Computed values

1. AgY3C (Pnma, orthorhombic): r2SCAN meta-GGA E above hull 29 meV/atom, cohesive energy per atom 4.92 eV atom⁻¹, density of states at the Fermi level 0.60 per eV per atom, band-structure Sommerfeld coefficient γ_band 7.10 mJ/(mol K²), ρ_calc 5.50 g/cm^3
2. Ti2NiZn5 (I4/mmm), (100) surface, 5.7 Å film: PBEsol+DMFT Sommerfeld coefficient γ 29.712 mJ/(mol K²)
3. LaPd3Au2 (P6/mmm): r2SCAN meta-GGA E above hull 14 meV/atom, cohesive energy per atom 4.50 eV atom⁻¹, density of states at the Fermi level 0.38 per eV per atom, band-structure Sommerfeld coefficient γ_band 5.34 mJ/(mol K²), ρ_calc 12.11 g/cm^3, formation energy with SOC -0.663 eV atom⁻¹
4. AuNbB (Cmcm, orthorhombic): r2SCAN meta-GGA E above hull 66 meV/atom, cohesive energy per atom 5.85 eV atom⁻¹, density of states at the Fermi level 0.32 per eV per atom, band-structure Sommerfeld coefficient γ_band 2.25 mJ/(mol K²), ρ_calc 12.37 g/cm^3, formation energy with SOC -0.513 eV atom⁻¹
5. Te (P3121, trigonal): r2SCAN meta-GGA lowest ω_opt(Γ) (< 0 if imaginary) 82.21 cm-1, mean coefficient of linear thermal expansion at T = 300 K 29.07 ppm/K, linear thermal expansivity normal to the c-axis at 300 K 47.53 ppm/K, average Grüneisen parameter at 300 K 0.985, heat capacity Cp at 300 K 25.14 J/(mol K), entropy (298.15 K) 50.63 J/(mol K) [observed: linear thermal expansion coefficient 17 10⁻⁶/K (hexagonal, polycrystal, 295 K), linear thermal expansion coefficient 27.5 10⁻⁶/K (in the basal plane), Grüneisen parameter 0.92 (298 K), heat capacity 25.5 J/(mol K) (293 K), standard entropy 11.88 cal/(mol K) (hexagonal)]
6. SnAuLa (F-43m, cubic): r2SCAN meta-GGA lowest ω_opt(Γ) (< 0 if imaginary) 104.3 cm-1, mean coefficient of linear thermal expansion at T = 300 K 11.82 ppm/K, average Grüneisen parameter at 300 K 1.857, heat capacity Cp at 300 K 74.70 J/(mol K), entropy (298.15 K) 136.77 J/(mol K)
7. AuCo4La8 (C2/m, monoclinic): r2SCAN meta-GGA E above hull 108 meV/atom, cohesive energy per atom 4.22 eV atom⁻¹, density of states at the Fermi level 0.75 per eV per atom, band-structure Sommerfeld coefficient γ_band 22.9 mJ/(mol K²), ρ_calc 6.74 g/cm^3, formation energy with SOC -0.090 eV atom⁻¹
8. RhRu2Ni2 (C2/m, monoclinic): r2SCAN meta-GGA E above hull 88 meV/atom, cohesive energy per atom 5.39 eV atom⁻¹, density of states at the Fermi level 1.06 per eV per atom, band-structure Sommerfeld coefficient γ_band 12.45 mJ/(mol K²), ρ_calc 11.34 g/cm^3
9. IrTe2 (P-3m1, trigonal): r2SCAN+rVV10 E above hull 37 meV/atom, cohesive energy per atom 4.51 eV atom⁻¹, density of states at the Fermi level 0.57 per eV per atom, band-structure Sommerfeld coefficient γ_band 3.99 mJ/(mol K²), ρ_calc 10.17 g/cm^3, formation energy with SOC -0.300 eV atom⁻¹ [observed: density 10.3 g/cm³ (X-ray density); IrTe2 (C2/m): Sommerfeld coefficient 1.8 mJ/(mol K²) (at low temperatures, from the heat capacity, on a polycrystal)]
10. V2PdAsTe (P21/m, monoclinic): PBEsol+DMFT Sommerfeld coefficient γ 13.705 mJ/(mol K²)
11. scheelite-type RuKO4: r2SCAN meta-GGA constant-volume heat capacity at 50 K 40.2 J/(mol K), constant-volume heat capacity at 100 K 73.8 J/(mol K), constant-volume heat capacity at 200 K 103.2 J/(mol K), constant-volume heat capacity at 298 K 117.6 J/(mol K), constant-volume heat capacity at 600 K 138.0 J/(mol K), constant-volume heat capacity at 1000 K 145.2 J/(mol K)
12. Rb2SbBr6 (Fm-3m, cubic): r2SCAN+rVV10 E above hull 0.0 meV/atom, cohesive energy per atom 2.75 eV atom⁻¹, density of states at the Fermi level 0.34 per eV per atom, band-structure Sommerfeld coefficient γ_band 7.20 mJ/(mol K²), ρ_calc 4.30 g/cm^3, formation energy with SOC -1.259 eV atom⁻¹
13. NiIn with Cu on 6 of 12 Ni sites: r2SCAN meta-GGA ΔV/V on formation from the elements -5.51 %, formation energy (E_form) -0.160 eV/atom, energy relative to the lowest-energy decomposition products -0.0060 eV/atom
14. Pd6Cu2Sn (C2/m): r2SCAN meta-GGA E above hull 36 meV/atom, cohesive energy per atom 4.21 eV atom⁻¹, density of states at the Fermi level 0.40 per eV per atom, band-structure Sommerfeld coefficient γ_band 8.46 mJ/(mol K²), ρ_calc 11.07 g/cm^3, formation energy with SOC -0.245 eV atom⁻¹
15. PdZnTeO6 (P-31c, trigonal): r2SCAN meta-GGA constant-volume heat capacity at 50 K 21.6 J/(mol K), constant-volume heat capacity at 100 K 60.3 J/(mol K), constant-volume heat capacity at 200 K 123.3 J/(mol K), constant-volume heat capacity at 298 K 162.9 J/(mol K), constant-volume heat capacity at 600 K 205.2 J/(mol K), constant-volume heat capacity at 1000 K 216.9 J/(mol K)
16. Sc4Co2In5 (P2/m): r2SCAN meta-GGA E above hull 0.0 meV/atom, cohesive energy per atom 3.85 eV atom⁻¹, density of states at the Fermi level 0.42 per eV per atom, band-structure Sommerfeld coefficient γ_band 10.8 mJ/(mol K²), ρ_calc 6.45 g/cm^3
17. CoMnMg (P4mm, tetragonal): r2SCAN meta-GGA E above hull 120 meV/atom, cohesive energy per atom 3.23 eV atom⁻¹, density of states at the Fermi level 0.53 per eV per atom, band-structure Sommerfeld coefficient γ_band 3.75 mJ/(mol K²), ρ_calc 5.22 g/cm^3
18. Bi3Pd12Sb (P4/mmm, tetragonal): r2SCAN meta-GGA E above hull 42 meV/atom, cohesive energy per atom 3.91 eV atom⁻¹, density of states at the Fermi level 0.92 per eV per atom, band-structure Sommerfeld coefficient γ_band 34.7 mJ/(mol K²), ρ_calc 12.35 g/cm^3, formation energy with SOC -0.205 eV atom⁻¹
19. Al2CoCl8 (C2/c, monoclinic): r2SCAN+U+rVV10 constant-volume heat capacity at 50 K 84 J/(mol K), constant-volume heat capacity at 100 K 156 J/(mol K), constant-volume heat capacity at 200 K 220 J/(mol K), constant-volume heat capacity at 298 K 244 J/(mol K), constant-volume heat capacity at 600 K 266 J/(mol K), constant-volume heat capacity at 1000 K 272 J/(mol K)
20. ZnPt6Co (P4/mmm, tetragonal): r2SCAN meta-GGA E above hull 0.0 meV/atom, cohesive energy per atom 5.29 eV atom⁻¹, density of states at the Fermi level 0.76 per eV per atom, band-structure Sommerfeld coefficient γ_band 14.32 mJ/(mol K²), ρ_calc 18.39 g/cm^3, formation energy with SOC -0.236 eV atom⁻¹
21. RhCe2N3 (Immm, orthorhombic): r2SCAN meta-GGA E above hull 0.0 meV/atom, cohesive energy per atom 5.94 eV atom⁻¹, density of states at the Fermi level 0.47 per eV per atom, band-structure Sommerfeld coefficient γ_band 6.66 mJ/(mol K²), ρ_calc 8.49 g/cm^3
22. Sn3Pd2Au6Sb (Pmm2, orthorhombic): PBEsol+DMFT Sommerfeld coefficient γ 11.82 mJ/(mol K²)
23. ZnPt4La2As3 (P-4m2, tetragonal): r2SCAN meta-GGA E above hull 108 meV/atom, cohesive energy per atom 5.08 eV atom⁻¹, density of states at the Fermi level 0.44 per eV per atom, band-structure Sommerfeld coefficient γ_band 10.4 mJ/(mol K²), ρ_calc 11.47 g/cm^3, formation energy with SOC -0.987 eV atom⁻¹
24. GaFeMn (Pnma, orthorhombic): r2SCAN meta-GGA E above hull 13 meV/atom, cohesive energy per atom 3.74 eV atom⁻¹, density of states at the Fermi level 0.40 per eV per atom, band-structure Sommerfeld coefficient γ_band 2.85 mJ/(mol K²), ρ_calc 7.57 g/cm^3
25. Ca8Sr3Ba3 (C2/m, monoclinic): r2SCAN meta-GGA E above hull 20 meV/atom, cohesive energy per atom 2.00 eV atom⁻¹, density of states at the Fermi level 0.71 per eV per atom, band-structure Sommerfeld coefficient γ_band 23.4 mJ/(mol K²), ρ_calc 2.33 g/cm^3
26. Hf2S (P63/mmc, hexagonal): PET-OMAD-S (machine-learned potential) entropy (298.15 K) 101.55 J/(mol K)
27. VBa3S5 (Pnma, orthorhombic): r2SCAN+rVV10 constant-volume heat capacity at 50 K 81.9 J/(mol K), constant-volume heat capacity at 100 K 147.6 J/(mol K), constant-volume heat capacity at 200 K 191.7 J/(mol K), constant-volume heat capacity at 298 K 207.0 J/(mol K), constant-volume heat capacity at 600 K 219.6 J/(mol K), constant-volume heat capacity at 1000 K 222.3 J/(mol K)
28. In3AlSb4 (P-43m): r2SCAN+rVV10 equilibrium volume at 300 K 33.37 Å3/atom, ρ(300 K) 5.34 g/cm^3, static bulk modulus 49 GPa, B(0 K) 48 GPa, B(300 K) 48 GPa, heat capacity at constant pressure (T = 300 K) 191.2 J/(mol K)
29. ZnPd2MgSr2 (Ibam, orthorhombic): r2SCAN meta-GGA E above hull 31 meV/atom, cohesive energy per atom 3.02 eV atom⁻¹, density of states at the Fermi level 0.33 per eV per atom, band-structure Sommerfeld coefficient γ_band 4.68 mJ/(mol K²), ρ_calc 5.40 g/cm^3
30. (110)-oriented InCoIrHf surface (F-43m, cubic), d_slab = 4.5 Å: PBEsol+DMFT Sommerfeld coefficient γ 6.804 mJ/(mol K²)
31. GaCo4Fe (P3m1, trigonal): r2SCAN, harmonic ω_upper/ω_lower of the lowest phonon gap (r2SCAN, 1 if none) 1, zero-point energy (r2SCAN) 38.4 meV/atom, r2SCAN vibrational entropy at 298 K 163.2 J/(mol K), CV per unit volume at 298 K (r²SCAN, harmonic) 3.316 MJ/(m³·K)
32. a-C59H41 (ρ = 1.643 g/cm³): r2SCAN+rVV10 (remark: a learned potential made the glass) vibrational entropy S_vib at 300 K 0.723 k_B per atom, zero-point energy (ZPE) 223 meV/atom